Calculated properties

Task: estimate the r2SCAN with HSE06 band edges result for a strontium antisite on the zirconium site in ZrSrO3 (Pnma) (remark: further charges may be stable).
Answer: E(2-/-) - E_VBM 1.32 eV and E_CBM - E(2-/-) 3.99 eV

Task: estimate the r2SCAN+rVV10 result for C26H26F2O2Ti (C2).
Answer: average Bader volume of Ti 8.1 Å³, average Bader volume of H 6.5 Å³, average Bader volume of C 10.5 Å³, average Bader volume of O 13.8 Å³ and average Bader volume of F 14.9 Å³

Task: estimate the DFT-r2SCAN result for VAs2 (C2/m).
Answer: density ρ 6.95 g cm⁻³, energy relative to competing phases 7 meV per atom, cohesive energy (E_coh) 3.90 eV/atom and N(EF) 0.13 per eV per atom

Q: What does DFT-r2SCAN give for ZrSe2 (P21/m) (at 600 K)?
A: The median mean free path Λ of thermal energy carriers is 15 nm, the thermal-conductivity-weighted median phonon group velocity is 2.3 km s⁻¹ and the κ-weighted median phonon relaxation time is 6.1 ps.

Task: estimate the r2SCAN with HSE06 band edges result for a crystalline WZrC2/amorphous HfO2 stack, with 2 O/nm² at the interface (remark: a learned potential made the glass; doubtful).
Answer: hole injection barrier 3.104 eV

Task: estimate the r2SCAN+U result for K3Mn2F7 (I4/mmm).
Answer: electron band mass 0.55 m_e

Task: estimate the r2SCAN with HSE06 band edges result for Sm on Bi's site in BiTaO4 (Pnna) (in the growth that favours it most).
Answer: defect formation energy with EF halfway between the VBM and CBM 0.85 eV

Q: What does DFT-r2SCAN give for Fe3Si2 (R-3m) (remark: doubtful)?
A: The cell volume per atom is 12.8 A^3/atom.

Q: What does DFT-r2SCAN give for RuZr6Te2 (P-62m)?
A: The resistivity at 300 K with current parallel to a is 140 μΩ-cm and the resistivity ρc at T = 300 K is 30 μΩ-cm.

Q: What does r2SCAN+rVV10 with HSE06 band edges give for a selenium antisite on the arsenic site in SiAs4Se8 (F-43m)?
A: The N_unpaired (q = +1) is 0.00, the N_unpaired (q = 0) is 1 and the N_unpaired (q = -1) is 0.00.

Q: What does r2SCAN shifted to the HSE06 gap give for WInBiO6 (P-31c)?
A: The calculated blueshift of the absorption onset from the bandgap is 0.86 eV, the direct optical absorption onset E_onset at 10 μm⁻¹ is 3.52 eV, the direct absorption coefficient at 589 nm is 0.00 per μm and the η_max of an ideal 0.5 μm thick solar cell (direct transitions only) is 3.2 %.

Task: estimate the DFT-r2SCAN result for Al3CuRh2 (P4/mmm).
Answer: DOS at EF 0.22 per eV per atom

Task: estimate the r2SCAN+rVV10 result for AlCdHgCuTe4 (I-4).
Answer: cell volume per atom 30.6 A^3/atom

Task: estimate the optPBE-vdW result for Ge3NO4F3 (R3).
Answer: cell volume per atom 17.2 A^3/atom

Q: What does DFT-r2SCAN give for the (311) face of cubic AlKO2 (remark: perhaps lowered by a distortion)?
A: The E_surf is 1.15 J/m².

Task: estimate the PET-MAD-S 1.6 (machine-learned potential) result for Zr substituting for Hf in Hf2Pt9Zn (P4/mmm) (1 in 8).
Answer: substitution energy 0.18 eV

Q: What does r2SCAN + spin-orbit coupling give for electrons in Ag2MgSiS4 (I-42m)?
A: The (S²σ/τ)_max at T = 300 K is 2.1 ×10¹⁰ W/(m K² s), the (S²σ/τ)_max at T = 600 K is 5.6 ×10¹⁰ W/(m K² s) and the (S²σ/τ)_max at T = 900 K is 10 ×10¹⁰ W/(m K² s).

Task: estimate the PBEsol+DMFT result for Ti3Ni3GeSi2 (P-62m).
Answer: maximum long-time d-shell magnetic moment in the paramagnetic phase 0.116 Bohr magnetons, maximum instantaneous local moment of a d shell 1.625 Bohr magnetons and m*/m_band 1.239

Q: What does DFT-HSE06 give for carbon in an interstitial position in Al7BN8 (Cm)?
A: The ZPL of the conduction-band-to-defect transition (initial charge state +1) is 2.59 eV, the relaxation energy for electron capture in charge state +1 is 1.28 eV, the mean energy of the phonons coupled to electron capture by a center of charge +1 is 104 meV and the lower bound to the Huang-Rhys S factor for electron capture at a centre in charge state +1 is 12.3.

Task: estimate the DFT-PBEsol result for AuAgNi8 (P2/m).
Answer: softest optical mode frequency at q = 0 (negative if unstable) 59.61 cm^-1

Task: estimate the DFT-r2SCAN result for Ga6Mn6Y (Imm2).
Answer: minimum Mn–Mn interatomic distance 2.54 angstrom, shortest Mn–Ga bond length 2.61 angstrom, minimum Ga–Ga interatomic distance 2.65 angstrom and shortest Y–Ga bond length 2.96 angstrom

Task: estimate the DFT-r2SCAN result for Ni10NbCa (Pmmm).
Answer: principal EFG component Vzz at the Ca site 2.53 ×10²¹ V/m², η of the EFG at Ca 0.02, absolute value of eQV_zz/h at the calcium nucleus 2.50 MHz, highest-frequency Ca NQR line 0.535 MHz, principal EFG component Vzz at the Nb site 11.8 ×10²¹ V/m² and η of the EFG at Nb 0.19

Task: estimate the vdW-DF-cx result for Cu2BaS2 (I4/mmm) (uniaxially strained by +1.5% along [110]).
Answer: cell volume per atom 18.9 A^3/atom
In experiments on unstrained Cu2BaS2 (Pnma), the volume is 19.67 Å³/atom (diffraction).

Task: estimate the DFT-r2SCAN result for Zn8Sb (I4/mmm) (remark: elastically unstable).
Answer: density ρ 7.37 g cm⁻³

Q: What does r2SCAN+U+rVV10 give for CoRbSbCl6 (P312)?
A: The in-plane (ab) hole effective mass is 8.4 m_e.

Q: What does DFT-r2SCAN give for Ac2ONF (P3m1)?
A: The energy above the hull (EAH) is 16 meV per atom, the cohesive energy (E_coh) is 6.09 eV/atom, the density ρ is 8.73 g cm⁻³ and the formation energy per atom including spin-orbit coupling is -2.976 eV/atom.

Q: What does DFT-r2SCAN give for Ca3Ge3Si (C2/m)?
A: The free-carrier plasma energy without interband screening is 2.33 eV, the lowest bare plasma energy over all polarisations is 1.64 eV, the first (lowest) plasmon energy is 13.97 eV, the total solar absorptance of an opaque surface is 52 %, the light transmittance τv of a 10 nm layer is 31 % and the bandwidth of hyperbolic dispersion is 0.00 eV.

Q: What does PET-OMAD-S (machine-learned potential) give for Pt2AgAu5 (I4/mmm) (-3% uniaxial strain along [110], other dimensions held)?
A: The softest optical mode frequency at q = 0 (negative if unstable) is 71.17 cm^-1.

Q: What does PET-MAD-S 1.6 (machine-learned potential) give for PbBaSe3 (I4/mcm)?
A: The heat of formation is -1.12 eV/atom.

Q: What does DFT-PBEsol give for Ga2Pt4ScMg (Amm2)?
A: The heat of formation is -0.85 eV/atom.

Q: What does DFT-r2SCAN give for Co8Rh15MoS32 (R-3m) (remark: the magnetic order is undecided)?
A: The maximum atomic magnetic moment μ_max is 2.13 Bohr magnetons and the magnetisation μ0M is 0.04 T.

Q: What does r2SCAN+D3 give for gillespite (FeBaSi4O10) (remark: D3 may have made this false)?
A: The heat of formation is -2.91 eV/atom.